Calculated properties

MoRuN in P4/nmm by PBEsol -> DOS near E_F (about ±0.2 eV) 0.675 states/eV per atom, polarization-averaged intraband plasma energy 5.897 eV, unscreened plasma energy in the basal plane 6.623 eV, c-axis unscreened plasma energy 4.074 eV, direction-averaged ρλ 6.873 10⁻¹⁶ Ω m², ρλ figure of merit for basal-plane transport 5.545 10⁻¹⁶ Ω m²
zinc-blende ZnSe, +1% uniaxial strain along [111] by r²SCAN -> volume per atom 23 Å³/atom; vs experimental value: unstrained ZnSe (F-43m): volume = 22.76 Å³/atom (diffraction)
MgFeOF₃ in Cc by r2SCAN+U -> density 3.83 g/cm^3, E_hull (compound itself excluded from the hull) 55 meV per atom
Ba2CrOsO6 in P-6m2 by r2SCAN+U -> volume per atom 14 Å³/atom
CdCl2-type nickel chloride in R3̄m by r2SCAN+U+rVV10 fit to orders -> magnon bandwidth from energy mapping 31 meV, Curie-Weiss temperature from energy mapping 64 K, magnon speed from a fit to the energies of magnetic configurations 1.1 km/s; vs experimental value: Curie-Weiss temperature = 68 K (hexagonal)
GaBP2 in R3m, +3.6% shear strain between [0001] and [1-100] by HSE06@PBE -> calculated E_g^dir 2.087 eV
YNi₄Al in Cmmm by r²SCAN -> heat of formation -0.5 eV/atom
Co₂NiZn in Pmma by r²SCAN -> heat of formation 0.0 eV/atom
NbCu₂Ir in P4/mmm, on the lattice of NbRu2Ir by PBEsol -> electron-phonon resistivity at 300 K 40 micro-ohm cm
ordered In₀.₅Al₀.₅MnGe in P4mm, Si-for-Ge substitution (SiGe) (next to 1 Al, 4 In and 4 Mn), 12.5% Si by PBE -> length of lattice vector a 3.991 angstrom, c lattice constant 6.096 angstrom, ⟨d_NN⟩ (dopant site, 9-fold coordination) 2.670 angstrom, volumetric strain based on volume per atom -1.147 %
AuPd₂In in P3m1 by PBEsol -> density 12.94 g/cm^3, average nearest-neighbor distance 2.744 angstrom, length of lattice vector a 2.973 angstrom, c lattice constant 8.799 angstrom, average distance from the Pd site to its 12 nearest neighbors 2.866 angstrom
MoO3 in C2 by r2SCAN+rVV10 -> lowest optic-mode frequency ω_opt,min -113 cm⁻¹, maximum zone-center phonon frequency with LO-TO splitting 1017 cm⁻¹
NaTiS₂ (sodium titanium disulfide) in R3̄m by LDA -> DOS near E_F (about ±0.2 eV) 0.601 states/eV per atom, average Fermi velocity 3.192 10⁵ m/s
Au₄In in P2₁/m by r²SCAN -> net spin moment 0.0 Bohr magnetons per atom
Li₂MgTiO₄ in P2₁/c by r²SCAN -> calculated band gap 5.4 eV
L12 ScPt₃ in Pm3̄m by r²SCAN (remark: doubtful) -> dimensionless electron–phonon coupling λ_el-ph 0.333